Within PBEsol with its own U and V, FePS3 (C2/m, #12) (at the r2SCAN+rVV10 geometry) is found to have a spin moment of Fe of 3.53 μB. Experimentally, it has an ordered moment of 4.52 μB (monoclinic layered, single crystal, for Fe, 2 K, single-crystal neutron diffraction).
La4FeSb2S10 (Pbcm, #57) was studied in r²SCAN, where its spin moment of Fe equals 3.19 μB.
L12 FePd3 (Pm-3m) was studied in optB86b-vdW, where its spin moment of Fe equals 3.31 μB and its spin moment of Pd equals 0.35 μB. Experimentally, it has an ordered moment of 3.1 μB (ordered, for Fe) and an ordered moment of 0.51 μB (Cu3Au type, for Pd, 300 K, neutron diffraction and magnetization).
orthorhombic LuFeO3 was studied in vdW-DF3-opt2, where its spin moment of Fe equals 3.47 μB. As measured, LuFeO3 (P63cm) has an ordered moment of 2.84 μB (for Fe, 6 K, neutron diffraction).